Calculated properties

Within DFT-r2SCAN, α-Li2MnSnS4 is found to have a heat capacity Cv at 50 K of 43.2 J/(mol K), a heat capacity Cv at 100 K of 92.8 J/(mol K), a heat capacity Cv at 200 K of 153.6 J/(mol K), a heat capacity Cv at 298 K of 176.0 J/(mol K), a heat capacity Cv at 600 K of 193.6 J/(mol K) and a heat capacity Cv at 1000 K of 197.6 J/(mol K). C14 ScRu2 was studied in DFT-r2SCAN, where its convex hull distance ΔE_hull equals 0.0 meV atom⁻¹, its crystal binding energy relative to isolated atoms equals 5.94 eV atom⁻¹, its total density of states (TDOS) at EF equals 1.01 per eV per atom, its unenhanced Sommerfeld coefficient γ equals 7.14 mJ/(mol K²) and its ρ equals 8.48 g cm⁻³. Within PBEsol+DMFT, rhombohedral Sr2RuGa in R3m, No. 160 is found to have a Sommerfeld parameter γ of 10.744 mJ/(mol K²). BaLaPd2Zn2 in P-3m1 was studied in DFT-r2SCAN, where its convex hull distance ΔE_hull equals 6 meV atom⁻¹, its crystal binding energy relative to isolated atoms equals 3.48 eV atom⁻¹, its total density of states (TDOS) at EF equals 0.71 per eV per atom, its unenhanced Sommerfeld coefficient γ equals 9.96 mJ/(mol K²) and its ρ equals 6.97 g cm⁻³. Within DFT-r2SCAN, rhombohedral Sc4AgInAl2 in R-3m, No. 166 is found to have a convex hull distance ΔE_hull of 37 meV atom⁻¹, a crystal binding energy relative to isolated atoms of 3.99 eV atom⁻¹, a total density of states (TDOS) at EF of 0.74 per eV per atom, an unenhanced Sommerfeld coefficient γ of 13.92 mJ/(mol K²) and a ρ of 4.65 g cm⁻³. CdPd2PtO6 in Cmmm was studied in DFT-r2SCAN, where its convex hull distance ΔE_hull equals 36 meV atom⁻¹, its crystal binding energy relative to isolated atoms equals 3.97 eV atom⁻¹, its total density of states (TDOS) at EF equals 0.12 per eV per atom, its unenhanced Sommerfeld coefficient γ equals 2.8 mJ/(mol K²), its ρ equals 8.84 g cm⁻³ and its energy of formation including the spin-orbit interaction equals -0.770 eV atom⁻¹. Within PBEsol+DMFT, orthorhombic Co2Ir6Ni in Fmmm, No. 69 (keeping the Co2Pt6Ni lattice) is found to have a Sommerfeld parameter γ of 65.673 mJ/(mol K²). Within DFT-r2SCAN, orthorhombic CaPtCd2 in Pnma, No. 62 is found to have a convex hull distance ΔE_hull of 7 meV atom⁻¹, a crystal binding energy relative to isolated atoms of 3.10 eV atom⁻¹, a total density of states (TDOS) at EF of 0.46 per eV per atom, an unenhanced Sommerfeld coefficient γ of 4.32 mJ/(mol K²), a ρ of 8.53 g cm⁻³ and an energy of formation including the spin-orbit interaction of -0.600 eV atom⁻¹. Ga2AlN3 in Cmc21 was studied in r²SCAN, harmonic, at constant volume, where its constant-volume heat capacity at 298 K (r2SCAN, harmonic approximation) equals 99.6 J/(mol K). rhombohedral Au3Bi in R-3m, No. 166 was studied in DFT-r2SCAN, where its convex hull distance ΔE_hull equals 57 meV atom⁻¹, its crystal binding energy relative to isolated atoms equals 3.09 eV atom⁻¹, its total density of states (TDOS) at EF equals 0.37 per eV per atom, its unenhanced Sommerfeld coefficient γ equals 3.44 mJ/(mol K²), its ρ equals 15.73 g cm⁻³ and its energy of formation including the spin-orbit interaction equals 0.074 eV atom⁻¹. tetragonal Nb2PdAl in P4/mmm, No. 123 was studied in DFT-r2SCAN, where its convex hull distance ΔE_hull equals 87 meV atom⁻¹, its crystal binding energy relative to isolated atoms equals 5.52 eV atom⁻¹, its total density of states (TDOS) at EF equals 0.61 per eV per atom, its unenhanced Sommerfeld coefficient γ equals 5.72 mJ/(mol K²) and its ρ equals 8.13 g cm⁻³. TiRhAl2 in P-6m2 was studied in PET-OMAD-S (machine-learned potential), where its S(298.15 K) equals 106.20 J/(mol K). Ti3C2S in P63/mmc was studied in DFT-r2SCAN, where its convex hull distance ΔE_hull equals 0.0 meV atom⁻¹, its crystal binding energy relative to isolated atoms equals 6.65 eV atom⁻¹, its total density of states (TDOS) at EF equals 0.22 per eV per atom, its unenhanced Sommerfeld coefficient γ equals 3.06 mJ/(mol K²) and its ρ equals 4.73 g cm⁻³. When PdTe (P63/mmc) is measured, the cohesive energy is 626 kJ/mol (heats of formation) and the Sommerfeld coefficient is 6.3 mJ/(mol K²) (below 10 K, from the heat capacity, on a polycrystal). When PdTe (kotulskite, P63/mmc) is measured, the formation enthalpy is -37.7 kJ/mol (298.15 K). When PdTe (kotulskite, nickeline type, P63/mmc) is measured, the density is 9.18 g/cm³. orthorhombic palladium monotelluride (PdTe) in Imm2, No. 44 was studied in DFT-r2SCAN, where its convex hull distance ΔE_hull equals 84 meV atom⁻¹, its crystal binding energy relative to isolated atoms equals 3.47 eV atom⁻¹, its total density of states (TDOS) at EF equals 0.55 per eV per atom, its unenhanced Sommerfeld coefficient γ equals 2.58 mJ/(mol K²), its ρ equals 8.30 g cm⁻³ and its energy of formation including the spin-orbit interaction equals -0.280 eV atom⁻¹. monoclinic SnBiP in C2/m, No. 12 was studied in r²SCAN+rVV10, where its convex hull distance ΔE_hull equals 98 meV atom⁻¹, its crystal binding energy relative to isolated atoms equals 3.13 eV atom⁻¹, its total density of states (TDOS) at EF equals 0.41 per eV per atom, its unenhanced Sommerfeld coefficient γ equals 2.88 mJ/(mol K²), its ρ equals 7.39 g cm⁻³ and its energy of formation including the spin-orbit interaction equals 0.048 eV atom⁻¹. Within DFT-r2SCAN, the AuAl intermetallic is found to have a volume change on formation from the elements of 2.63 %, an enthalpy of formation of -78.10 kJ/mol and an energy relative to the lowest-energy decomposition products of -0.76 kJ/mol. rhombohedral V2Mo3 in R-3m, No. 166 was studied in PBEsol+DMFT, where its Sommerfeld parameter γ equals 8.735 mJ/(mol K²). orthorhombic Sc3Rh2Si3 in Cmcm, No. 63 was studied in DFT-r2SCAN, where its convex hull distance ΔE_hull equals 17 meV atom⁻¹, its crystal binding energy relative to isolated atoms equals 5.71 eV atom⁻¹, its total density of states (TDOS) at EF equals 0.45 per eV per atom, its unenhanced Sommerfeld coefficient γ equals 8.40 mJ/(mol K²) and its ρ equals 5.29 g cm⁻³. Experiment gives ZnSe (F-43m) a linear thermal expansion coefficient of 7 10⁻⁶/K (300 K) and a linear thermal expansion coefficient of 7.1 10⁻⁶/K (300 K). Experiment gives ZnSe (zinc blende, F-43m) a linear thermal expansion coefficient of 7.4 10⁻⁶/K. Experiment gives ZnSe (zincblende, F-43m) a Grüneisen parameter of 0 (low-temperature limit, from thermal expansion). Experiment gives ZnSe (α, zinc blende, F-43m) a heat capacity of 47.74 J/(mol K) (298.15 K). wurtzite zinc selenide (ZnSe) in P6_3mc, No. 186 was studied in PET-OMAD-S (machine-learned potential), where its lowest q = 0 optical phonon frequency ν_opt (minus sign if imaginary) equals 54.42 cm-1, its mean coefficient of linear thermal expansion at room temperature equals 8.922 10⁻⁶/K, its α⊥c(300 K) equals 8.996 10⁻⁶/K, its αc at room temperature equals 8.775 10⁻⁶/K, its mode-averaged Grüneisen parameter at room temperature equals 0.969 and its constant-pressure heat capacity at room temperature equals 47.70 J/(mol K). orthorhombic Mo2IrNi in Pmmm, No. 47 was studied in DFT-PBEsol, where its lowest q = 0 optical phonon frequency ν_opt (minus sign if imaginary) equals 133.8 cm-1, its mean coefficient of linear thermal expansion at room temperature equals 7.004 10⁻⁶/K, its mode-averaged Grüneisen parameter at room temperature equals 2.170, its constant-pressure heat capacity at room temperature equals 97.28 J/(mol K) and its S(298.15 K) equals 127.04 J/(mol K). Within DFT-r2SCAN, tetragonal Sc2HfPd in P4/mmm, No. 123 is found to have a convex hull distance ΔE_hull of 96 meV atom⁻¹, a crystal binding energy relative to isolated atoms of 5.03 eV atom⁻¹, a total density of states (TDOS) at EF of 0.83 per eV per atom, an unenhanced Sommerfeld coefficient γ of 7.80 mJ/(mol K²), a ρ of 7.62 g cm⁻³ and an energy of formation including the spin-orbit interaction of -0.403 eV atom⁻¹. Within DFT-r2SCAN, orthorhombic Y3Zn3Al8 in Immm, No. 71 is found to have a convex hull distance ΔE_hull of 55 meV atom⁻¹, a crystal binding energy relative to isolated atoms of 3.65 eV atom⁻¹, a total density of states (TDOS) at EF of 0.31 per eV per atom, an unenhanced Sommerfeld coefficient γ of 10.1 mJ/(mol K²) and a ρ of 4.30 g cm⁻³. Within DFT-r2SCAN, tetragonal Li2RhPtCd2In2 in P-4m2, No. 115 is found to have a convex hull distance ΔE_hull of 2 meV atom⁻¹, a crystal binding energy relative to isolated atoms of 3.14 eV atom⁻¹, a total density of states (TDOS) at EF of 0.33 per eV per atom, an unenhanced Sommerfeld coefficient γ of 6.24 mJ/(mol K²), a ρ of 9.37 g cm⁻³ and an energy of formation including the spin-orbit interaction of -0.475 eV atom⁻¹. orthorhombic YIn in Cmcm, No. 63 was studied in DFT-r2SCAN, where its convex hull distance ΔE_hull equals 0.0 meV atom⁻¹, its crystal binding energy relative to isolated atoms equals 3.88 eV atom⁻¹, its total density of states (TDOS) at EF equals 0.62 per eV per atom, its unenhanced Sommerfeld coefficient γ equals 2.90 mJ/(mol K²) and its ρ equals 5.97 g cm⁻³.